Simulation summary

Mo$_{12}$Al$_3$Si (Pmmm, No. 47) was studied in DFT-r2SCAN, where its bulk elastic modulus equals 242 GPa.

The (100) surface of Sr3InO (Pm-3m) was studied in RPBE, where its RPBE molecular adsorption energy of N$_2$ equals -0.25 eV.

Within r2SCAN with HSE06's shift, amorphous 37Al$_2$O$_3$·63CaO (remark: a learned potential made the glass) is found to have a calculated Tauc gap energy E$_T$ of 5.298 eV and a refractive index at 633 nm of 1.707.

Within DFT-HSE06, a Na interstitial (Na$_\text{i}$) in C (Fd$\bar{3}$m, No. 227) (remark: further charges may be stable) is found to have a zero-phonon line for hole capture in charge state 0 of 3.91 eV, a reorganization energy for hole capture by the q = 0 defect of 1.28 eV, a mean energy of the phonons coupled to hole capture by a centre of charge 0 of 58 meV, a S (Huang–Rhys, lower bound) for h⁺ capture at q = 0 of 22.3, a classical energy barrier for hole capture by multiphonon emission at charge 0 of 1.34 eV and a photoluminescence peak energy for radiative recombination of a valence-band hole with the defect in charge state 0 of 2.62 eV.

Mg$_2$TaMoO$_6$ (R3, No. 146) was studied in r2SCAN+U, where its B/G equals 1.95, its longitudinal sound velocity equals 7.00 km s⁻¹, its transverse speed of sound equals 3.86 km s⁻¹, its mean acoustic wave velocity equals 4.30 km s⁻¹, its Debye temperature T$_D$ equals 574 K and its κ$_L$,min equals 1.6 W/mK.

Within r2SCAN shifted to the HSE06 gap with spin–orbit coupling, BiPO$_4$ (I4$_1$/amd, No. 141) is found to have a refractive index perpendicular to the c axis at 589 nm of 2.01 and a refractive index n$_c$ at 589 nm of 2.13.

La$_3$Fe$_4$CmO$_{12}$ (Pm, No. 6) was studied in r2SCAN+U shifted to the HSE06 gap, where its refractive index in the long-wavelength limit equals 2.25, its optical permittivity ε$_{opt}$ equals 5.07, its refractive index at 589 nm equals 2.34, its Δn (long-wavelength limit) equals 0.026, its refractive-index anisotropy at 589 nm equals 0.028 and its Abbe number equals 19.

CsGa$_3$(SeO$_3$)$_2$F$_6$ (P6$_3$mc, No. 186) (temperature: 600 K) was studied in DFT-r2SCAN, where its phononic part of the thermal conductivity for heat flow along the crystallographic a axis equals 1.6 W/mK, its lattice thermal conductivity along [010] equals 1.6 W/mK and its lattice part of the thermal conductivity along c equals 0.67 W/mK.

Ti4GaAlO2 (P-6m2) was studied in DFT-r2SCAN, where its ω$_p$ equals 2.77 eV, its v$_F$,rms equals 2.46 ×10⁵ m/s, its ρλ equals 17.1 ×10⁻¹⁶ Ω m², its minimum plasma energy ħω_p equals 2.01 eV, its max. plasma freq. equals 3.08 eV and its figure of merit ρλ along the optimal transport axis equals 13.4 ×10⁻¹⁶ Ω m².

Within r2SCAN+rVV10, La3BiO (Pm-3m) is found to have a stiffness coefficient c$_{11}$ of 120 GPa, a stiffness coefficient c$_{12}$ of 55.9 GPa and a stiffness coefficient c$_{44}$ of 27.0 GPa.

Within DFT-r2SCAN, a neutral O vacancy in Cd2TeO5 (P21/c) (O-rich) is found to have a defect formation energy of 1.9 eV.

CsHg(NO3)Cl2 (P63/mmc) was studied in DFT-r2SCAN, where its r2SCAN gap without SOC equals 3.46 eV. Measurements on CsHg(NO3)Cl2 (P63/mmc) find a band gap of 3.1 eV.

rhombohedral barium hexafluorostannate (10$\bar{1}$0) grown on cubic Sc$_4$C$_3$(100) was studied in r2SCAN+rVV10 with HSE06 band edges, where its valence band step from Sc$_4$C$_3$ to BaSnF$_6$ equals -6.91 eV and its conduction band step from Sc$_4$C$_3$ to BaSnF$_6$ equals -0.13 eV.

Within DFT-r2SCAN, DyWO4Br (P-1) is found to have a mean net atomic charge of Dy from Bader analysis of 2.26 e, a mean net atomic charge of W from Bader analysis of 3.01 e, a mean net atomic charge of O from Bader analysis of -1.14 e and a mean net atomic charge of Br from Bader analysis of -0.70 e.

Mg3Pd12Pt (P4/mmm) was studied in DFT-r2SCAN, where its absorption cross section per particle volume (C$_{abs}$/V) for a small sphere immersed in water, 400 to 700 nm equals 17 μm²/μm³ and its absorption cross section per particle volume (C$_{abs}$/V) for a small sphere immersed in water, 700 to 1350 nm equals 3.5 μm²/μm³.

Within r2SCAN with HSE06 band edges, Ti substituting for Al (TiAl) in Al$_2$(CN$_2$)$_3$ (R$\bar{3}$c, No. 167) is found to have an E(+1/0) - E$_{VBM}$ of 2.27 eV, an E$_{CBM}$ - E(+1/0) of 1.91 eV, an E(0/-1) - E$_{VBM}$ of 3.85 eV and an E$_{CBM}$ - E(0/-1) of 0.33 eV.

Within DFT-r2SCAN, NbAg$_4$ (I4/m, No. 87) is found to have a bulk elastic modulus of 128 GPa.

The (100) surface of Na5BrI4 (I4/mmm) (9.0 Å film) was studied in r2SCAN+SOC (remark: doubtful: it includes the strain energy of another functional's geometry), where its E$_{surf}$ equals 0.2 J m⁻².

Within DFT-r2SCAN, CaHf$_2$Ir$_3$ (P4/mmm, No. 123) is found to have an absorption cross section per particle volume (C$_{abs}$/V) for a small sphere immersed in water, 400 to 700 nm of 19 μm²/μm³ and an absorption cross section per particle volume (C$_{abs}$/V) for a small sphere immersed in water, 700 to 1350 nm of 5.4 μm²/μm³.

the Y3Mn2Sb3O14 (10-14) surface (#166) (a half layer of O termination above 2 O and YMn2Sb, from the bulk band edges) was studied in r2SCAN+U, where its surface ionisation energy equals 4.9 eV.

A H interstitial (H$_\text{i}$) in CuNbO$_3$ (C2/m, No. 12) was studied in DD-RSH-CAM, where its E(+1/0) - E$_{VBM}$ equals 2.09 eV and its E$_{CBM}$ - E(+1/0) equals 1.03 eV.

K$_2$CeCdS$_4$ (P2/m, No. 10) was studied in r2SCAN+rVV10, where its E_above_hull equals 26 meV per atom, its atomization energy per atom equals 4.03 eV/atom and its density equals 3.75 g/cm³.

Within r2SCAN with spin–orbit coupling, Ba$_2$Sr$_2$Bi$_2$S (I4/mmm, No. 139) (remark: The undoped crystal's own electrons and holes change the coefficient by 10 μV/K or more up to 10¹⁸ per cm³ at 600 K and up to 10¹⁹ at 900 K, and the second set's often at heavier doping and lower temperature too. Those values hang on the gap, and on giving electrons and holes the same relaxation time. r2SCAN usually makes a gap too narrow) is found to have an intrinsic carrier conc. (T = 300 K) of 6.8e+14 cm^-3, an intrinsic carrier conc. (T = 600 K) of 2.5e+17 cm^-3 and an intrinsic carrier conc. (T = 900 K) of 2.5e+18 cm^-3.

Ge$_2$AlTaO$_6$ (Pmm2, No. 25) was studied in DFT-r2SCAN, where its calculated minimum direct band gap equals 2.744 eV.

Within DFT-HSE06, IrPtGeSi (Pmn2$_1$, No. 31) is found to have an E$_{form}$ of -0.7 eV/atom.

Within r2SCAN+rVV10, P-3m1 BaMg2P2(0001) on R-3m CaCN2(01-12) is found to have an ideal work of separation of 0.873 J m⁻², a minimum atom–atom distance between film and substrate of 2.13 Å and an interfacial dipole energy of 0.839 eV.

ZrSiC2 (P3m1) (at 5 GPa) was studied in DFT-PBEsol, where its calculated minimum direct band gap equals 0.777 eV.

The (10$\bar{1}$0) surface of Zr$_2$CS MAX phase was studied in DFT-r2SCAN, where its work function equals 3.4 eV.

CaZn$_3$O$_4$ (P$\bar{4}$m2, No. 115) was studied in rigid-ion Morse (force field) (remark: without LO-TO splitting), where its top zone-centre optical mode equals 640 cm⁻¹.

Within r2SCAN+rVV10, Cu$_3$Mg(OH)$_6$Cl$_2$ (P$\bar{3}$m1, No. 164) is found to have a root-mean-square displacement of hydrogen along the c axis at 298 K of 0.123 Å, a u$_{rms}$ of H perpendicular to c at 298 K of 0.174 Å, a root-mean-square displacement of chlorine along the c axis at 298 K of 0.103 Å and a u$_{rms}$ of Cl perpendicular to c at 298 K of 0.126 Å.

Within DFT-HSE06, Cs2K2BeAs2 (R-3m) is found to have a calculated E$_g$^dir of 1.98 eV and a bandgap calculated with spin–orbit coupling (SOC) of 1.73 eV.

Fr$_2$PuCl$_6$ (P$\bar{3}$m1, No. 164) was studied in r2SCAN+U, where its magnitude of the Pu spin magnetic moment with spin-orbit coupling equals 3.67 μ_B and its total spin magnetization with SOC equals 3.84 μB per formula unit.